First-principles data

At the r²SCAN+rVV10 level, the calcium magnesium antimonide CaMg2Sb2 (P-3m1) (at 300 K) shows a lattice thermal conductivity of 5.8 W/(m K), an isotopically pure lattice thermal conductivity of 5.9 W/(m K), a lattice thermal conductivity in 100 nm grains of 3.5 W/(m K), a lattice thermal diffusivity of 4.2 mm²/s, an isochoric heat capacity of 1.39 MJ/(m³ K) and a heat capacity weighted anharmonic linewidth percent of frequency of 1.3. In experiments on CaMg2Sb2 (P-3m1), the thermal conductivity is 4.55 W/(m K) (polycrystal, 295 K, laser flash). At the r2SCAN level, hexagonal SmPO4 (at 600 K) shows a lattice thermal conductivity (a) of 1.9 W/(m K), a lattice thermal conductivity (b) of 1.9 W/(m K) and a lattice thermal conductivity (c) of 3.3 W/(m K). At the r2SCAN level, the sodium praseodymium oxide NaPrO2 (I41/amd) (at 600 K) shows a lattice thermal conductivity of 2.9 W/(m K), an isotopically pure lattice thermal conductivity of 2.9 W/(m K), a lattice thermal conductivity in 100 nm grains of 2.2 W/(m K), a lattice thermal diffusivity of 1.1 mm²/s, an isochoric heat capacity of 2.51 MJ/(m³ K) and a heat capacity weighted anharmonic linewidth percent of frequency of 7.8. At the r2SCAN level, the sodium cadmium oxide Na6CdO4 (P42/nmc) (at 300 K) shows a lattice thermal conductivity of 3.4 W/(m K), an isotopically pure lattice thermal conductivity of 3.5 W/(m K), a lattice thermal conductivity in 100 nm grains of 2.4 W/(m K), a lattice thermal diffusivity of 1.4 mm²/s, an isochoric heat capacity of 2.53 MJ/(m³ K) and a heat capacity weighted anharmonic linewidth percent of frequency of 4.0. At the r2SCAN level, YInO3 (P63cm) (at 300 K) shows a lattice thermal conductivity of 13 W/(m K), an isotopically pure lattice thermal conductivity of 13 W/(m K), a lattice thermal conductivity in 100 nm grains of 6.3 W/(m K), a lattice thermal diffusivity of 5.3 mm²/s, an isochoric heat capacity of 2.37 MJ/(m³ K) and a heat capacity weighted anharmonic linewidth percent of frequency of 1.8. According to r2SCAN, intermetallic Nb2Co2AlBi (I-42d) (at 300 K) has a lattice thermal conductivity (a) of 13 W/(m K), a lattice thermal conductivity (b) of 13 W/(m K) and a lattice thermal conductivity (c) of 9.5 W/(m K). According to r2SCAN, tetragonal garnet CaGeO3 (at 300 K) has a lattice thermal conductivity of 4.8 W/(m K), an isotopically pure lattice thermal conductivity of 4.8 W/(m K), a lattice thermal conductivity in 100 nm grains of 3.3 W/(m K), a lattice thermal diffusivity of 1.9 mm²/s, an isochoric heat capacity of 2.56 MJ/(m³ K) and a heat capacity weighted anharmonic linewidth percent of frequency of 1.4. At the r2SCAN level, the barium hafnium oxide Ba2Hf3O8 (C2/m) (at 600 K) shows a lattice thermal conductivity (a) of 2.1 W/(m K), a lattice thermal conductivity (b) of 2.9 W/(m K) and a lattice thermal conductivity (c) of 3.5 W/(m K).